With DFT-PBE, we obtain for MgSb2O6 [P-31m, #162] a density of 5.51 g/cm³ and a cohesive energy of 4.50 eV/atom. In experiments on MgSb2O6 (bystromite, P42/mnm), the density is 5.7 g/cm³.
Calculations on A-La2O3 (-1.2% uniaxial strain along [0001]) with PET-MAD-S 1.6 (machine-learned potential) yield a mean lattice thermal conductivity at 300 K of 3.576 W/(m K), a lattice thermal conductivity across the c axis at 300 K of 3.751 W/(m K), a lattice thermal conductivity along the c axis at 300 K of 3.225 W/(m K) and a mean lattice thermal conductivity at 300 K with a single isotope of each element of 3.577 W/(m K).
With DFT-PBEsol, we obtain for HfTi3O8 [P2] a calculated smallest direct gap of 2.645 eV.
Calculations on Co2IrAl3 [P-3m1, #164] with DFT (LDA) yield an energy of mixing from CoAl and IrAl in the Pm-3m structure of 10.09 meV/atom.
With DFT-PBE, we obtain for seifertite (SiO2) a volume of 8 Å³ per atom. When SiO2 (P3121) is measured, the volume is 12.62 Å³/atom (diffraction).
With DFT-PBEsol, we obtain for LuAsO4 [I41/amd] a bulk modulus of 147 GPa.
With DFT-r2SCAN, we obtain for BaCu2Sb2 [I4/mmm, #139] a formation energy of -0.5 eV per atom.
With DFT-r2SCAN, we obtain for U3BN3 [P2/m, #10] a volume of 13 Å³ per atom.
With r²SCAN+rVV10, we obtain for Nowotny–Juza LiZnP (-0.75% uniaxial strain along [111]) an energy relative to the unstrained cell of 0.405 meV/atom and a uniaxial stress, positive in tension of -1.056 GPa.
Calculations on 2H-MoTe2 with DD-r²SCANH with spin-orbit coupling yield an excess of the least direct gap over the band gap by DD-r2SCANH of 0.07 eV.
Calculations on Re5Si3 [I4/mcm, #140] with DFT-r2SCAN yield a volume of 14 Å³ per atom.
With DFT-r2SCAN, we obtain for Mn2Ge [Fm-3m] a formation energy of -0.1 eV per atom.
With DFT-HSE06, we obtain for NaAg(CN)2 [C2/c, #15] a calculated least direct gap of 4.23 eV, a density of 2.72 g/cm³ and an energy above competing phases of 231 meV/atom.
With DFT-r2SCAN, we obtain for Ni3CuIn2 [P-6m2, #187] a formation energy of 0.0 eV per atom.
Calculations on InI [Cmcm, #63] with G0W0 with spin-orbit coupling yield a calculated band gap of 1.9 eV.
Calculations on Ba2P2S6 [P21/c] with r²SCAN+rVV10 yield a change of the mean refractive index with pressure of 46.61 10⁻³ per GPa, a largest stress-optic coefficient of 17.76 per TPa, a largest acousto-optic figure of merit for longitudinal sound of 87.5 10⁻¹⁵ s³/kg and a largest Brillouin figure n⁷p²/ρv of 1602.5 10⁻⁹ m² s/kg.
With optB86b-vdW, we obtain for orthorhombic SnSe [Pnma, #62] a density of 6.07 g/cm³ and an energy above competing phases of -90 meV/atom. In experiments on it, the density is 6.179 g/cm³ (273 K).
Calculations on BeZnS2 [P-4m2] with DFT-PBEsol yield a formation energy of -0.9 eV per atom.
With r²SCAN+rVV10, we obtain for BaAlSn [P-6m2, #187] a formation energy of -0.6 eV per atom.
Calculations on Ni3Fe3Se5S3 [Pm, #6] with DFT-r2SCAN yield a formation energy of -0.4 eV per atom.
Calculations on Ta3O6N [Cc, #9] with DFT-r2SCAN yield a static dielectric constant of 54.
Calculations on ordered Ga0.25In0.75N [P3m1, #156] with DFT-PBEsol yield a calculated band gap of 0.0 eV.
With DFT-HSE06, we obtain for Ba2ZnN2 [I4/mmm, #139] a calculated least direct gap of 1.28 eV.
With vdW-DF-cx, we obtain for ScRhO3 [R3c, #161] a volume of 11 Å³ per atom.
With DFT-PBE, we obtain for Hf5Nb2Te4 [I4mm, #107] a density of 9.55 g/cm³, an energy above competing phases of 9 meV/atom, a cohesive energy of 5.58 eV/atom and a states at Fermi level of 0.86 per eV per atom.
With DFT (LDA), we obtain for ZnBe2N2 [P-3m1, #164] a hole mass (harmonic mean over directions) of 0.622 m_e.
With DFT-r2SCAN, we obtain for La2IrPtP2 [Imm2, #44] (no spin) a volume of 21 Å³ per atom.
Calculations on SnCl2F2 [P2/c, #13] with rev-vdW-DF2 yield a formation energy of -1.8 eV per atom.
With PBE0, we obtain for cubic BN a calculated band gap of 6.6 eV. In experiments on it, the band gap is 6.4 eV (zincblende, 300 K, indirect).
With DFT-PBE, we obtain for CrCo2B4 [Immm] a formation energy of -0.4 eV per atom.
Calculations on Cs2Po [Fm-3m, #225] with r²SCAN+rVV10 yield a magnetic moment of 0.0 μB per atom.
Calculations on Au2S [Pn-3m, #224] (at 2 GPa) with DFT-PBEsol (remark: without LO-TO splitting) yield a highest zone-center phonon of 424 cm⁻¹.